Q: What does r²SCAN+rVV10 give for the thallium strontium iodide TlSrI3 (Pnma)?
A: The crystallographic density Dx is 5.56 g/cc, the E_hull (compound itself excluded from the hull) is -1 meV per atom and the cohesive energy Ec is 3.20 eV atom⁻¹.

Task: estimate the r²SCAN+rVV10 result for PdSiO2F2 (Cmcm).
Answer: crystallographic density Dx 4.13 g/cc, E_hull (compound itself excluded from the hull) 128 meV per atom and cohesive energy Ec 5.05 eV atom⁻¹

Task: estimate the r2SCAN result for the copper nickel oxide Cu2NiO4 (Fd-3m).
Answer: maximum local moment m_max 1.70 μ_B, spontaneous magnetization 0.00 T, absolute DOS spin polarization at EF 0.0 % and E(lowest non-FM order) − E(FM) -19 meV per magnetic atom

Q: What does r²SCAN+rVV10 give for the magnesium aluminum hydride MgAl2H8 (C2/m)?
A: The net spin moment is 0.00 μB per atom.

Task: estimate the r²SCAN+rVV10 result for the lithium lead antimonide LiPbSb2 (P4/nmm).
Answer: net spin moment 0.00 μB per atom

Task: estimate the WC result for intermetallic Mo3Ag (Pm-3m) (with the lattice vectors of Mo3Ni).
Answer: electronic density of states near the Fermi level (within about 0.2 eV) 0.549 states/eV per atom and Fermi-surface average of vF 6.951 10⁵ m/s

Task: estimate the PBEsol result for intermetallic WMoCuAl5 (P4/mmm).
Answer: lowest optical phonon frequency at Γ (imaginary shown as negative) 97.15 1/cm

Task: estimate the PBEsol result for cubic BP (-2.4% biaxial strain parallel to (001)) (remark: without LO-TO splitting).
Answer: highest-frequency Γ mode without LO–TO splitting 842 1/cm
In the lab, unstrained BP (zinc blende, F-43m) shows a highest zone-centre phonon of 794 cm⁻¹ (300 K, Raman scattering).

Task: estimate the r2SCAN result for the barium molybdenum phosphide BaMo2P2 (I4/mmm).
Answer: ΔHf -0.78 eV atom⁻¹

Q: What does PBEsol give for the aluminum hydride AlH3 (R-3c) (pressurized to 6 GPa)?
A: The mean atomic volume is 7.1 Å³/atom.
As measured, AlH3 (Pnnm) at ambient pressure has a volume of 9.52 Å³/atom (293 K, diffraction).

Q: What does r²SCAN+rVV10 give for Ba2Pb (Pnma)?
A: The crystallographic density Dx is 6.06 g/cc, the E_hull (compound itself excluded from the hull) is -92 meV per atom and the cohesive energy Ec is 3.27 eV atom⁻¹.

Q: What does r²SCAN+rVV10 give for Mg2Os(CN)6 (Immm)?
A: The calculated band gap is 4.07 eV.

Q: What does r²SCAN+rVV10 give for Li2AuI3 (P-421m)?
A: The highest value of the Brillouin figure n⁷p²/(ρv) is 1486.2 10⁻⁹ m² s/kg, the pressure dependence of the mean index of refraction d⟨n⟩/dP is 65.88 10⁻³ per GPa, the largest stress-optical coefficient is 84.03 per TPa and the highest AO figure of merit for longitudinal acoustic waves is 199 10⁻¹⁵ s³/kg.

Task: estimate the MACE-MPA-0 (machine-learned potential) result for B2PSb (R3m) (+3% uniaxial strain along [0001]).
Answer: mean atomic volume 15.3 Å³/atom

Task: estimate the LDA result for a 2D slab of GeSb2SeTe3 (R3m) (1 ML).
Answer: cleavage energy 0.39 J m⁻²

Q: What does PBE give for the lithium copper silicide Li6CuSi2 (P3m1)?
A: The crystallographic density Dx is 2.19 g/cc, the E_hull (compound itself excluded from the hull) is 32 meV per atom, the cohesive energy Ec is 2.71 eV atom⁻¹ and the DOS at EF is 0.22 per eV per atom.

Q: What does r²SCAN+rVV10 give for the radium strontium iodide RaSrI4 (P4/mmm)?
A: The mean atomic volume is 46.0 Å³/atom.

Task: estimate the r²SCAN+rVV10 result for the cesium rubidium thallium bromide CsRb2Tl2Br5 (Immm).
Answer: mean atomic volume 39.8 Å³/atom

Task: estimate the HSE06@PBE result for rock-salt SrS.
Answer: calculated band gap 3.49 eV
In experiments on it, the band gap is 4.1 eV.

Q: What does HSE06 give for a 2D slab of lead selenide PbSe (uniaxially strained in-plane by +1%, normal to a shortest lattice vector)?
A: The conduction band minimum below the vacuum level is 3.06 eV.

Task: estimate the r²SCAN+rVV10 result for CaSb2S4 (R-3m).
Answer: ΔHf -0.85 eV atom⁻¹

Q: What does r2SCAN give for the manganese platinum phosphide Mn2Pt4P (I4/mmm)?
A: The net spin moment is 0.00 μB per atom.

Task: estimate the GW (G₀W₀@r²SCAN) result for RbBa(CO3)F (Imm2).
Answer: calculated band gap 7.37 eV

Task: estimate the r2SCAN result for fcc Ag (-2% biaxial strain parallel to (001)).
Answer: electronic density of states near the Fermi level (within about 0.2 eV) 0.255 states/eV per atom, Fermi-surface average of vF 14.75 10⁵ m/s, ħω_p (directional average) 9.404 eV, intraband plasma energy for polarisation parallel to the basal plane 9.399 eV, intraband plasma energy for polarisation parallel to the c axis 9.415 eV and direction-averaged resistivity scaling figure of merit (ρ0λ) 8.425 10⁻¹⁶ Ω m²
Measurements on unstrained Ag (Fm-3m) find a plasma energy of 9.2 eV (Drude plasma energy), a plasma energy of 9.1 eV (Drude model parameter) and a plasma energy of 9.01 eV.